Simulation summary

Within r2SCAN+rVV10, monoclinic Fr$_{2}$PbS$_{2}$ in P2$_{1}$/c is found to have a formation energy per atom of -1.03 eV atom⁻¹.
Within DFT-HSE06, triclinic BiTiAsO$_{5}$ in P-1 is found to have a calculated monolayer band gap of 4.31 eV.
Sc2Ag3 in I4/mmm was studied in DFT-r2SCAN, where its V/N equals 19.2 Å³/atom.
Within DFT-HSE06, rhombohedral FeSiP$_{3}$O$_{11}$ in R-3c is found to have a calculated energy band gap of 4.44 eV.
Y2Pt12Si7 in P-3 was studied in DFT-r2SCAN, where its reflectance at 450 nm equals 44 %, its reflectance at 550 nm equals 47 %, its reflectance at 633 nm equals 53 % and its reflectance at 650 nm equals 54 %.
Within r2SCAN+rVV10, cubic scandium dodecaboride(331) is found to have a specific surface energy of 2.94 J/m^2.
TbScO3 in Pnma was studied in DFT-r2SCAN, where its one-dimensional rms displacement of Tb atoms at 298 K equals 0.071 Å, its one-dimensional rms displacement of Sc atoms at 298 K equals 0.062 Å and its one-dimensional rms displacement of O atoms at 298 K equals 0.081 Å.
monoclinic Rb$_{8}$Fe$_{2}$O$_{7}$ in P2$_{1}$/c was studied in DFT-HSE06, where its calculated minimum direct band gap equals 2.90 eV.
Within r2SCAN+rVV10, the (0001) surface of CaNiCo2O6 in R-3 (no spin) is found to have a surface IP of 1.78 eV.
Within HSE06+D3(BJ), triclinic H$_{3}$BOF$_{4}$ in P-1 (under 1.5 GPa) (remark: without LO-TO splitting) is found to have a maximum zone-center phonon frequency (no LO-TO splitting) of 3316 cm^-1.
monoclinic Ba$_{6}$O$_{5}$F in C2/m was studied in DFT-r2SCAN, where its mean onsite force constant of the barium atoms equals 82 N/m, its mean onsite force constant of the oxygen atoms equals 52 N/m and its mean onsite force constant of the fluorine atoms equals 39 N/m.
Within r2SCAN+rVV10 with HSE06 band edges, As vacancy in GeAsSe in C2/m (in the growth that favours it most) is found to have an E$_{form}$ (E$_{F}$ at midgap) of 1.57 eV.
$\mathrm{F_{Br}}$ in tetragonal ZnBr$_{2}$ (zinc bromide) in I4$_{1}$/acd (16d (0, 0.25, 0.0), at the defect's most favourable chemical potentials) was studied in r2SCAN+rVV10 with HSE06 band edges, where its charge-state 0 formation energy (E$_{F}$ at the VB maximum) equals 0.44 eV, its charge-state -1 formation energy (E$_{F}$ at the VB maximum) equals 5.50 eV and its charge-state -2 formation energy (E$_{F}$ at the VB maximum) equals 8.99 eV.
Within DFT-r2SCAN, cubic La$_{12}$Fe$_{6}$Sn in Im-3 is found to have a density of states at the Fermi energy including spin-orbit interaction of 0.95 per eV per atom.
Experiment gives BiOBr (P4/nmm) a smallest direct gap of 3.0 eV (293 K, optical absorption). Within DD-RSH-CAM with spin-orbit coupling, tetragonal bismuth oxybromide (based on the r²SCAN-rVV10 crystal structure) is found to have a calculated minimum direct band gap of 3.33 eV.
Within DFT-r2SCAN, orthorhombic La$_{6}$PdAg$_{5}$ in Cmmm is found to have a rigidity modulus of 16.0 GPa, an elastic modulus (E) of 43.9 GPa, a Poisson ratio of 0.37, a calculated density of 7.51 g cm⁻³, an inverse volume compressibility of 57.0 GPa and a universal anisotropy index A^U of 0.07.
monoclinic Pd$_{7}$Pt$_{3}$Cu$_{2}$ in P2/m was studied in DFT-r2SCAN, where its DOS at the Fermi level equals 1.23 per eV per atom.
Within r2SCAN+D3(BJ), C20H14N4 in P-1 (remark: doubtful) is found to have a hole eff. mass (directional harmonic avg.) of 2.355 m_0.
monoclinic K3UI2Cl6 in C2/m was studied in r2SCAN+U, where its effective mass of holes in the b direction equals 2.3 m_0 and its hole effective mass along [001] equals 8.5 m_0.
The 121Sb Mössbauer spectrum of tetragonal ScNbSb in I4/mmm was studied in DFT-r2SCAN, where its Sb isomer shift δ (vs. InSb) equals 2.19 mm/s, its signed quadrupole coupling constant (QCC) of Sb equals 0.04 mm/s, its Sb-site V$_{zz}$ equals -0.08 ×10²¹ V/m² and its quadrupole asymmetry parameter for antimony equals 0.00.
Within DFT-r2SCAN, tetragonal ScSnO$_{2}$F in P4mm is found to have an electron Fröhlich parameter α$_{e}$ of 1.81, a stabilisation energy of the electron polaron of 103 meV, an electron polaron effective mass of 0.53 m_0, a hole Fröhlich parameter α$_{h}$ of 4.03, a hole polaron binding energy of 236 meV and a mean longitudinal optical phonon energy of 55 meV.
monoclinic LiAl$_{2}$F$_{7}$ in C2/c was studied in DFT-r2SCAN, where its calculated density equals 3.25 g cm⁻³, its formation energy with respect to competing phases equals 21 meV per atom and its cohesive energy equals 5.21 eV atom⁻¹.
Within DFT-r2SCAN, rhombohedral Sc$_{2}$CuZn$_{16}$ in R3m is found to have a rigidity modulus of 55.8 GPa, an elastic modulus (E) of 141 GPa, a Poisson ratio of 0.27, a calculated density of 7.11 g cm⁻³, an inverse volume compressibility of 101 GPa and a universal anisotropy index A^U of 0.07.
amorphous Si57Al43 oxynitride with 36% N was studied in DFT-HSE06 (remark: a learned potential made the glass), where its calculated E$_{g}$ including tail states equals 4.519 eV.
Within r2SCAN+rVV10, tetragonal Mn$_{2}$Au$_{3}$Sb$_{3}$ in I-4m2 is found to have a largest local moment of 4.28 μB, a magnetization of 0.54 T, an abs((N_↑ − N_↓)/(N_↑ + N_↓)) at E$_{F}$ of 34 % and an energy of the lowest non-ferromagnetic order relative to the ferromagnetic state of 23 meV per magnetic atom.
C5HF4N in Pnma was studied in DFT-HSE06, where its calculated minimum direct band gap equals 4.89 eV and its calculated energy gap including spin-orbit interaction equals 4.89 eV.
tetragonal CmVO$_{4}$ in I4$_{1}$/amd was studied in DFT-r2SCAN, where its V/N equals 14.2 Å³/atom.
Within r2SCAN with HSE06 band edges, $\mathrm{Ba_{i}}$ in orthorhombic BaHfF$_{6}$ (barium hexafluorohafnate) in Cmme (under the most favorable growth conditions for the defect) (remark: further charges may be stable) is found to have a charge-state +2 formation energy (E$_{F}$ at the VB maximum) of -8.80 eV and a charge-state 0 formation energy (E$_{F}$ at the VB maximum) of 6.77 eV.
Within MS2, tetragonal ordered Li$_{2}$S$_{0.5}$Se$_{0.5}$ in P4/mmm is found to have a V/N of 16.4 Å³/atom.
Within DFT-r2SCAN, monoclinic CaScAlSiO$_{6}$ in C2 (remark: signs depend on the cell's orientation) is found to have a r$_{32}$^ion of 0.38 pm/V, a r$_{43}$^ion of 0.36 pm/V, a r$_{22}$^ion of 0.26 pm/V, a r$_{63}$^ion of 0.13 pm/V, a r$_{52}$^ion of 0.06 pm/V and a r$_{61}$^ion of 0.08 pm/V.
Measurements on HfO2 (P21/c) find a volume of 11.53 Å³/atom (diffraction). Within DFT-r2SCAN, rutile HfO2 in P42/mnm is found to have a V/N of 12.6 Å³/atom.
PtGeTe in P213 was studied in DFT-r2SCAN, where its largest phonon frequency in the Brillouin zone equals 229 cm^-1, its ω$_{LO}$,max at Γ equals 226 cm^-1, its first moment of the normalized phonon density of states equals 154 cm^-1, its Θ$_{D}$ from the first moment of the phonon DOS equals 295 K, its largest phonon band gap equals 19 cm^-1 and its zero-point energy equals 28.6 meV per atom.